Computed values

At the DFT (r2SCAN) level, BaIrO5Sr2 in Immm shows a shear modulus μ of 61.4 GPa, a Young modulus of 158 GPa, a Poisson's ratio σ of 0.29, a mass density of 7.10 g/cm3, a bulk modulus (K) of 122 GPa and a universal anisotropy factor A_U of 1.1. At the DFT (r2SCAN) level, BiO6PrRa2 in R-3 (remark: 4f levels left out) shows an E above hull of 0.0 meV atom⁻¹, a mass density of 8.54 g/cm3 and an energy of formation including the spin-orbit interaction of -2.465 eV atom⁻¹. According to r2SCAN+rVV10, Tl3CmCl6 in P21/c has an abs(m_s) on Cm (SOC) of 6.50 μ_B and a total spin magnetic moment with spin-orbit coupling of 6.83 μB per formula unit. At the r2SCAN's bands with HSE06's correction to the gap (with spin-orbit coupling) level, Cu2Te4TiZn in P31 (temperature: 900, doping: 19) shows a calculated bandgap including spin-orbit coupling (negative if the bands overlap) of 1.89 eV. According to r2SCAN shifted to the HSE06 gap, SSc2Se2 in Immm has a calculated E_onset − E_g of 0.69 eV, an optical absorption edge at 10 μm⁻¹ (direct transitions only) of 2.47 eV, a direct absorption coefficient at 589 nm of 3.9 per μm and a maximum theoretical PV efficiency for a 0.5-micrometer-thick absorber (direct absorption only) of 13.9 %. According to DFT (PBEsol), AuO2Y in R-3m has a mean clamped-ion dielectric constant of 5.740, a long-wavelength index of refraction (isotropic average) of 2.396 and an optical birefringence (extraordinary minus ordinary) of -0.145. At the DFT (r2SCAN) level, InP3O9 in Cc shows an EFG V_zz (In) of 2.68 ×10²¹ V/m², an indium electric field gradient (EFG) asymmetry parameter of 0.13, a magnitude of the In quadrupole coupling constant of 50.1 MHz and a position of the highest-frequency peak in the indium NQR spectrum of 8.34 MHz. At the DFT (r2SCAN) level, Ag2Sn in I4/mmm (remark: elastically unstable) shows a 11 component of the elastic stiffness tensor in Voigt notation of 78.4 GPa, a 12 component of the elastic stiffness tensor in Voigt notation of 81.6 GPa, a 13 component of the elastic stiffness tensor in Voigt notation of 69.6 GPa, a 33 component of the elastic stiffness tensor in Voigt notation of 136 GPa, a 44 component of the elastic stiffness tensor in Voigt notation of 33.8 GPa and a 66 component of the elastic stiffness tensor in Voigt notation of 20.7 GPa. At the DFT (r2SCAN) level, C2Hf3NbSn2 in P3m1 shows a color coordinate L* of 74, a CIELAB a* of 1, a CIELAB yellow-blue coordinate b* of 0.00 and a CIELAB chroma C* of 1. According to DFT (r2SCAN), IrRuSc2 in P4/mmm has a ΔH_f of -0.88 eV atom⁻¹. At the r2SCAN+U level, Mn2Sc2O7 in Fd-3m shows a net spin moment of 0.55 μB/atom. According to HSE06+SOC, the GaAs/GaSb0.25As0.75 heterojunction (substrate: GaAs(001)) has a conduction-band offset (GaSb0.25As0.75 minus GaAs) of 0.021 eV, a valence-band offset (GaAs minus GaSb0.25As0.75) of -0.384 eV, a calculated band gap of GaAs of 1.304 eV and a calculated band gap of GaSb0.25As0.75 of 0.941 eV. According to MGGAC, Co2PdZr2 in Immm has a mean density of states in a window of roughly ±0.4 eV centred on E_F of 0.831 states/eV per atom. According to r2SCAN+U, CaNi4O8 in R-3m has an average volume per atom of 11.9 Å3/atom. According to r2SCAN with HSE06 band edges, V_N in orthorhombic N2SiZn in Pna21 (site at 0.11 0.15 0.41, multiplicity 4, Wyckoff letter a) (remark: further charges may be stable) has a ZPL (h⁺ capture at q = 0) of 3.62 eV, a mean phonon energy E_ph for capture of a hole by the 0 charge state of 58 meV and a PL band maximum ħω_max for radiative capture of a VBM hole in charge state 0 of 2.69 eV. According to DFT (r2SCAN), Ge3La2Ni4Si in P-4m2 has an average partial charge on lanthanum by Bader partitioning of 1.54 e, an average partial charge on nickel by Bader partitioning of -0.46 e, an average partial charge on germanium by Bader partitioning of -0.39 e and an average partial charge on silicon by Bader partitioning of -0.08 e. At the DFT (r2SCAN) level, cubic AsB shows an average volume per atom of 13.7 Å3/atom. Measurements on it find a volume of 13.63 Å³/atom (diffraction). According to hybrid DFT (HSE06), the (100) surface of BaMnB2O5 in P21/c (ending in O over Ba, from the bulk band edges) has a VBM depth below vacuum of 3.96 eV. At the r2SCAN+U level, AlFeO6Te in P-31c shows a m* of holes parallel to the (001) plane of 4.9 m_0 and a m*_h,∥c of 1.9 m_0. At the DFT (r2SCAN) level, B3As2Sb in P-4m2 shows a mass density of 5.572 g/cm3, an average distance from each atom to its closest neighbor of 2.129 Å, a lattice parameter along the a axis of 3.493 Å, a lattice parameter c of 14.85 Å and a mean bond length between the As site and its 4 nearest neighbours of 2.105 Å. At the r2SCAN+SOC level, AlCo8Nb3 in P3m1 shows a spin contribution to the magnetization of 1.03 T. At the r2SCAN+rVV10 level, CsCl-type LiTl (100)/hexagonal ZnO (11-20) (remark: this method failed a lab check: work of separation) shows an interfacial work of separation of 1.48 J m-2. According to DFT (r2SCAN), Nb4Mo3Ru in Pmmm has a longest Nb–X distance (X = first-shell neighbor) of 2.807 Å. At the DFT (r2SCAN) level, H2I3Sc in P63/mmc shows a r2SCAN gap without SOC of 1.32 eV. At the DFT (r2SCAN) level, the (001) surface of La2SnO2S3 in Pnma (ending in half a plane of La4S6 over Sn) shows an isotropic part of the surface stress tensor (positive for tension) of 0.0 N/m. At the r2SCAN+SOC level, In_i^× in AlGa3In3Sb7 in P1 (28-atom supercell, referenced to the pure elements) (remark: doubtful: it includes the strain energy of another functional's geometry) shows a ΔE_f of 1.94 eV. At the DFT (r2SCAN) level, Hf2Pd5Rh in Pbam shows a ΔH_f of -0.87 eV atom⁻¹. According to DFT (PBEsol), CsAgC2 in P42/mmc has a lowest zone-center optical phonon frequency (negative if imaginary) of 28.42 cm⁻¹, a mean clamped-ion dielectric constant of 3.356, a long-wavelength index of refraction (isotropic average) of 1.832 and an optical birefringence (extraordinary minus ordinary) of -0.220. According to r2SCAN+SOC, Y6CdSi2S14 in P3 has a valence-band spin-splitting energy of 0.00 meV and a CB spin splitting of 0.00 meV. At the DFT (r2SCAN) level, the (203) Co5Ge surface in Cmme shows an electron work function of 4.44 eV. According to r2SCAN+rVV10 with HSE06 band edges, Im-3m Ta(110) on Pnma LaGaO3(001), fit 2 (remark: this method failed a lab check: a barrier's change between two metals on one substrate) has an n-type Schottky barrier of 1.38 eV and a p-type Schottky barrier of 4.12 eV. At the DFT (r2SCAN) level, Au2PdAl in Cmcm shows an imaginary part of the interband dielectric function at 0.5 eV of 72, an imaginary part of the interband dielectric function at 0.75 eV of 44, an imaginary part of the interband dielectric function at 1 eV of 34, an imaginary part of the interband dielectric function at 1.25 eV of 24, an imaginary part of the interband dielectric function at 1.5 eV of 22 and an imaginary part of the interband dielectric function at 2 eV of 16.